| compound | space group | system | observed | theory | remark | result |
|---|---|---|---|---|---|---|
| rutile-type ZnF$_{2}$ | - | - | highest zone-centre phonon = 522 cm⁻¹ (polarized Raman scattering at room temperature) | PET-OMAD-S (machine-learned potential) | without LO-TO splitting | top optical phonon 501 cm-1 |
| KCr$_{3}$O$_{6}$ | C2/m | - | - | r2SCAN+U | - | density 4.08 g/cm³; energy above competing phases 59 meV/atom; states at Fermi level 0.28 per eV per atom |
| La$_{2}$PdO$_{2}$Se$_{2}$ | Immm | - | - | optB86b-vdW | - | net moment 0.00 μB/atom |
| KZnP | P6$_{3}$/mmc | - | volume = 24.48 Å³/atom (diffraction) | r2SCAN+rVV10 | - | volume 23.7 Å³/atom |
| LaFeN$_{2}$ | I-42d | - | - | r²SCAN | - | density 6.46 g/cm³; energy above competing phases 244 meV/atom; cohesive energy 5.31 eV/atom |
| Rh | - | - | - | PBE | - | density of states within about 0.4 eV of the Fermi level 1.449 states/eV per atom |
| CdTcBr$_{6}$ | P312 | - | - | r2SCAN+rVV10 | - | largest atomic moment 2.17 μB; magnetisation 0.00 T; lead of parallel spins over the best other order -18 meV per magnetic atom |
| ScAu | R-3m | - | ScAu (CsCl type, Pm-3m): band gap = 0 eV (a metal, no gap) | BLYP | - | calculated band gap 0.00 eV |
| LiSr$_{2}$TcO$_{6}$ | I4/m | - | - | r²SCAN | - | energy of formation -2.39 eV/atom |
| CoTiAs$_{2}$O$_{6}$ | P2$_{1}$/c | - | - | r2SCAN+U | - | volume 11.1 Å³/atom |
| wurtzite MgS | P63mc | (10-10) surface, 3.5 Å film | - | WC | doubtful: it includes the strain energy of another functional's geometry | surface energy 0.55 J/m2 |
| ordered Ga$_{0.75}$Al$_{0.25}$As | P-4m2 | Si-for-Ga substitution (site 2 of 2), +1% (001) epitaxial strain, dopant fraction 1/12 | - | PBEsol | - | lattice constant a 4.066 Å; lattice constant c 11.11 Å; mean distance from the doped site to its 4 nearest neighbours 2.404 Å; change in volume per atom -0.309 % |
| YCu$_{2}$Si$_{2}$ | I4/mmm | - | - | PBE | - | shear modulus 73 GPa; Young's modulus 181 GPa |
| Li$_{3}$WO$_{3}$N | Pmn2$_{1}$ | - | - | r²SCAN | - | net moment 0.00 μB/atom |
| ordered MgTe$_{0.25}$S$_{0.75}$ | P-6m2 | - | - | HSE06 | - | calculated band gap 1.59 eV |
| ScInAlN$_{3}$ | P3m1 | - | - | r²SCAN | doubtful | hole mass (harmonic mean over directions) 0.691 m_e |
| K3NaB3N3 | P3 | compare: mixture | - | LDA against the same mixture | - | energy in LDA above the mixture of its competing phases 39 meV per atom |
| Ca5Mn2O7 | Immm | - | - | r2SCAN+U | - | volume 12.9 Å³/atom |
| Li2CuAl | F-43m | pH: 7 | - | a Pourbaix diagram (r2SCAN, with tabulated energies of ions and oxides) | - | driving force to decompose in water at pH 7 and 1.23 V 4.33 eV per atom; share of its atoms other than O and H that dissolve or leave as gas at pH 7 and 1.23 V 50 %; volume of the solids with oxygen that it turns into at pH 7 and 1.23 V, over its own 1.3 |
| CoMnF6 | R-3 | - | - | r²SCAN | - | net moment 0.00 μB/atom |
| Rb$_{2}$NiBr$_{6}$ | P2$_{1}$/m | - | - | r2SCAN+rVV10 | - | volume 34.0 Å³/atom |
| Th$_{2}$Tc$_{3}$Al | Cmcm | - | - | r²SCAN | - | density 11.13 g/cm³; cohesive energy 5.98 eV/atom; states at Fermi level 0.983 per eV per atom |
| TaNbS$_{3}$Se | P3m1 | - | - | r²SCAN | doubtful | density of states within about 0.4 eV of the Fermi level 0.630 states/eV per atom |
| Hf$_{2}$Zr$_{2}$C$_{3}$N | R-3m | neutral Hf antisite on the Zr site, 32-atom supercell, elemental reference states | - | SevenNet-l3i5 (machine-learned potential) | - | defect formation energy -0.27 eV |